Simulation summary

Sc7Pd2Te2 (Imm2) / DFT (r2SCAN) / energy above hull: 10 meV/atom / cohesive energy: 4.57 eV/atom / states at Fermi level: 0.83 per eV per atom / unenhanced Sommerfeld coefficient: 21.6 mJ/(mol K²) / density: 5.25 g/cm³ / formation energy with spin-orbit coupling: -0.843 eV/atom
SrLaPd2As2 (P-3m1) / DFT (r2SCAN) / energy above hull: 0.0 meV/atom / cohesive energy: 4.54 eV/atom / states at Fermi level: 0.24 per eV per atom / unenhanced Sommerfeld coefficient: 3.42 mJ/(mol K²) / density: 7.06 g/cm³
CaIr4Si2 (P4_2/mnm) / DFT (r2SCAN) / energy above hull: 91 meV/atom / cohesive energy: 6.41 eV/atom / states at Fermi level: 0.53 per eV per atom / unenhanced Sommerfeld coefficient: 8.68 mJ/(mol K²) / density: 13.07 g/cm³ / formation energy with spin-orbit coupling: -0.699 eV/atom
CePt2GeSi (P4/nmm) / DFT (r2SCAN) / energy above hull: 0.0 meV/atom / cohesive energy: 5.87 eV/atom / states at Fermi level: 0.61 per eV per atom / unenhanced Sommerfeld coefficient: 7.20 mJ/(mol K²) / density: 11.36 g/cm³ / formation energy with spin-orbit coupling: -1.077 eV/atom
MnCo2Ga3 (P4/mmm) / DFT (r2SCAN) / energy above hull: 51 meV/atom / cohesive energy: 3.71 eV/atom / states at Fermi level: 0.44 per eV per atom / unenhanced Sommerfeld coefficient: 6.30 mJ/(mol K²) / density: 8.52 g/cm³
Ti3NiS6 (R-3), -3% uniaxial strain parallel to [1-100] / PBEsol+DMFT / electronic heat capacity coefficient γ: 11.82 mJ/(mol K²); vs experiment: unstrained Ni0.3333TiS2 (alloy): Sommerfeld coefficient = 10 mJ/(mol K²)
Hf2Ni7 (C2/m) / DFT (r2SCAN) / energy above hull: 16 meV/atom / cohesive energy: 5.46 eV/atom / states at Fermi level: 0.79 per eV per atom / unenhanced Sommerfeld coefficient: 16.65 mJ/(mol K²) / density: 11.4 g/cm³ / formation energy with spin-orbit coupling: -0.432 eV/atom; vs experiment: formation enthalpy = -396.9 kJ/mol (298 K, direct synthesis calorimetry)
ordered Ta0.25Nb0.75O2 (Immm) / PBEsol+DMFT / electronic heat capacity coefficient γ: 3.246 mJ/(mol K²)
KPu2S6 (Immm) / DFT (r2SCAN) / energy above hull: 0.0 meV/atom / cohesive energy: 4.35 eV/atom / states at Fermi level: 0.37 per eV per atom / unenhanced Sommerfeld coefficient: 7.92 mJ/(mol K²) / density: 5.35 g/cm³ / formation energy with spin-orbit coupling: -1.568 eV/atom
orthorhombic iron diselenide (FeSe2) / PET-OMAD-S (machine-learned potential) / lowest optical phonon at the zone centre (negative if imaginary): 140.6 cm⁻¹ / mean linear thermal expansion coefficient at 300 K: 9.141 10⁻⁶/K / mean Grüneisen parameter at 300 K: 1.457 / heat capacity at constant pressure at 300 K: 69.03 J/(mol K) / entropy at 298.15 K: 80.07 J/(mol K); vs experiment: heat capacity = 72.9 J/(mol K) (298.15 K, quoted from a thermodynamic data assessment), standard entropy = 86.79 J/(mol K) (298.15 K, quoted from a thermodynamic data assessment)
CuGe2As3 (Cc) / r2SCAN+rVV10, harmonic / ratio of the lowest phonon gap's upper edge to its lower (1 if there is no gap) by r2SCAN: 1 / zero-point energy by r2SCAN: 33.1 meV per atom / vibrational entropy at 298 K by r2SCAN: 197.4 J/(mol K)
V6PtSi (Pm-3) / DFT (r2SCAN) / lowest optical phonon at the zone centre (negative if imaginary): 153.4 cm⁻¹ / mean linear thermal expansion coefficient at 300 K: 7.175 10⁻⁶/K / mean Grüneisen parameter at 300 K: 1.691 / heat capacity at constant pressure at 300 K: 183.36 J/(mol K) / entropy at 298.15 K: 214.24 J/(mol K)
MnPt5Cu2 (I4/mmm) / DFT (r2SCAN) / energy above hull: 20 meV/atom / cohesive energy: 5.26 eV/atom / states at Fermi level: 0.59 per eV per atom / unenhanced Sommerfeld coefficient: 11.04 mJ/(mol K²) / density: 16.89 g/cm³ / formation energy with spin-orbit coupling: -0.311 eV/atom
HfZr2As2 (P4/mbm) / DFT (r2SCAN) / energy above hull: 42 meV/atom / cohesive energy: 5.80 eV/atom / states at Fermi level: 0.37 per eV per atom / unenhanced Sommerfeld coefficient: 4.35 mJ/(mol K²) / density: 8.85 g/cm³ / formation energy with spin-orbit coupling: -1.101 eV/atom
V4S9Br4 (P4/nmm) / r2SCAN+rVV10 / isochoric heat capacity (50 K): 95 J/(mol K) / isochoric heat capacity (100 K): 211 J/(mol K) / isochoric heat capacity (200 K): 328 J/(mol K) / isochoric heat capacity (298 K): 372 J/(mol K) / isochoric heat capacity (600 K): 410 J/(mol K) / isochoric heat capacity (1000 K): 418 J/(mol K)
VWAsP (Pmn2_1) / PBEsol+DMFT / electronic heat capacity coefficient γ: 7.000 mJ/(mol K²)